Within r2SCAN+rVV10, from the optical spectrum, YThTe₄Cl (I4mm) is found to have a conduction-electron plasma energy of 4.45 eV.

Within hybrid DFT (HSE06), GeH₂·NH₃·H₂O (P2₁) is found to have a calculated band gap of 3.79 eV.

Within DFT (r2SCAN), K₂Ge(OH)₆ (R3̄) is found to have a magnetic moment of 0.00 μ_B/atom.

ThPtGe (I4₁md) was studied in DFT (r2SCAN), where its formation energy equals -1.17 eV per atom.

Within hybrid DFT (HSE06), delafossite ScCuO₂ (R3̄m) (at 1.5 GPa) is found to have a calculated minimum direct energy gap of 3.669 eV. When ScCuO2 (3-layer polytype, R-3m) at ambient pressure is measured, the optical gap is 3.88 eV (powder, UV-vis absorption spectra).

AlB2-type ScB2 (P6/mmm) was studied in DFT (PBE), where its electronic density of states near the Fermi level (within about 0.2 eV) equals 0.311 states/eV per atom, its average Fermi velocity equals 5.972 10⁵ m/s, its isotropically averaged Drude plasma energy equals 5.553 eV, its intraband plasma frequency ω_p (E ∥ ab) equals 5.675 eV, its free-carrier plasma energy in the c direction equals 5.299 eV and its ρ × λ (directional average) equals 9.982 10⁻¹⁶ Ω m².

Ge2SbAsTe5 (P3m1) was studied in r2SCAN+D4, where its ρ equals 6.30 g/cc.

Within DFT (r2SCAN), potassium pentavanadate (P31m) is found to have a ρ of 3.02 g/cc, an E_hull (compound itself excluded from the hull) of -12 meV per atom and an E_coh of 5.53 eV per atom.

Within r2SCAN+rVV10, InGaBr4 (Pnna) is found to have a volume per atom of 32.7 Å3/atom.

ordered Cd₀.₅Hg₀.₅Se (P3m1) was studied in DFT (PBEsol), where its lowest zone-centre optic mode frequency (negative when imaginary) equals 24.71 1/cm.

Within PBEsol+DMFT at 600 K, paramagnetic, RbCr₄O₈ (I4/m) is found to have a DMFT mass enhancement of 5.8, a DMFT electronic specific heat coefficient per formula unit of 111.1 mJ/(mol K²), a maximum instantaneous local moment along a single axis (DMFT) of 2.53 μ_B, a largest screened local moment along one axis from paramagnetic DMFT of 2.2 μ_B and an E_g (DMFT, paramagnetic) of 0.0 eV.

Co3CrO4(OH)4 (Pm) was studied in r2SCAN+rVV10, where its formation energy equals -1.45 eV per atom.

Na₇Pt₃ (P6₃mc) was studied in a learned potential, at 300 K with vibrations, on a structure that the potential relaxed and DFT didn't, where its V(300 K) from an ML potential including phonons equals 24.41 Å3/atom.

NbGa₃ (I4/mmm) (-1.5% biaxial strain in the (001) plane) was studied in DFT (LDA), where its volume per atom equals 14.7 Å3/atom. When unstrained NbGa3 (I4/mmm) is measured, the volume is 15.65 Å³/atom (293 K, diffraction).

Within DFT (PBE), HoIn₃ (Pm3̄m) (remark: 4f moments left out) is found to have a magnetic moment of 0.00 μ_B/atom.

Y3AsS2 (P-3m1) was studied in DFT (PBEsol), where its magnetic moment equals 0.00 μ_B/atom.

Within PET-OMat-S (machine-learned potential), ordered SrI₀.₂₅Cl₁.₇₅ (Pm) is found to have a lowest zone-centre optic mode frequency (negative when imaginary) of 38.33 1/cm.

Within hybrid DFT (HSE06), NaSbSe₂ (Fdd2) is found to have a calculated band gap of 1.51 eV. In experiments on NaSbSe2 (Fm-3m), the band gap is 1.3 eV (298 K, approximate).

MgCu2Ga (Fm-3m) was studied in DFT (r2SCAN), where its formation energy equals -0.14 eV per atom.

hexagonal lanthanum(III) oxide (P3̄m1) was studied in DFT (PBEsol), where its lowest zone-centre optic mode frequency (negative when imaginary) equals 103.9 1/cm, its lattice thermal conductivity (κ_xx + κ_yy + κ_zz)/3 at room temperature equals 3.936 W m⁻¹ K⁻¹, its κ_ph(300 K) perpendicular to the c axis equals 3.927 W m⁻¹ K⁻¹, its κ_L along the c axis at room temperature equals 3.954 W m⁻¹ K⁻¹ and its average κ_L at room temperature (isotopically pure) equals 3.937 W m⁻¹ K⁻¹.

Within DFT (r2SCAN), Li₃Ge (Fm3̄m) is found to have a formation energy of -0.35 eV per atom.

Cs₂AuH (P4/mmm) was studied in hybrid DFT (HSE06), where its calculated band gap equals 1.71 eV.

Within r2SCAN+rVV10, K2SnBr6 (R-3) is found to have a formation energy of -1.36 eV per atom. When K2SnBr6 (phase not stated) is measured, the formation enthalpy is -1218 kJ/mol (298 K).

BaMg₅ (P6/mmm) was studied in DFT (r2SCAN), where its width of the hyperbolic energy window equals 0.00 eV, its chroma equals 2, its L* value equals 89, its a* value equals 0.00, its b* color value (+ yellow, − blue) equals 1 and its minimum ħω_p over polarizations equals 4.13 eV.

Within DFT (PBEsol), HfZr₂N₃ (P3̄m1) is found to have a lowest zone-centre optic mode frequency (negative when imaginary) of 124.4 1/cm, a phonon-limited basal-plane resistivity at room temperature of 12.11 μΩ·cm, a phonon-induced electrical resistivity in the c direction at room temperature of 12.79 μΩ·cm, an electron-phonon coupling constant λ of 0.679 and an average distance an electron travels between collisions at room temperature of 6.067 nm.

Within DFT (r2SCAN), calcium tantalum oxynitride (Cmc2₁) is found to have a magnetic moment of 0.00 μ_B/atom.

SeBr₂Cl₂ (I4̄2m) was studied in r2SCAN+rVV10 with independent particles and HSE06's gap, at long wavelengths, where its IPA birefringence Δn(0) in the static limit equals 0.167 and its n(0) (IPA) equals 2.35.

Al–0.23% Ca with a grain size of 45 nm and Σ5(310) grain boundaries was studied in DFT (PBE), where its energy of the segregated relative to the unsegregated state equals -1.51 eV.

Within r2SCAN+rVV10, SrSnS₃ (Pnma) is found to have a heavier-carrier mean m* of 1.02 m_e.

Within r2SCAN+rVV10, rubidium tetrabromoaurate (C2/c) is found to have a ρ of 5.11 g/cc, an E_hull (compound itself excluded from the hull) of -25 meV per atom and an E_coh of 2.62 eV per atom. Measurements on RbAuBr4 (phase not stated) find a density of 4.92 g/cm³ (pycnometry).

Within r2SCAN+rVV10, CsAgF2 (P4/nmm) is found to have a ρ of 5.63 g/cc, an E_hull (compound itself excluded from the hull) of 54 meV per atom and an E_coh of 3.46 eV per atom.

LiVCl3 (P63/mmc) was studied in DFT (PBE), where its maximum local magnetic moment equals 2.30 μ_B, its μ_0M equals 0.00 T and its energetic preference for ferromagnetism over the lowest-lying alternative ordering equals -153 meV per magnetic atom.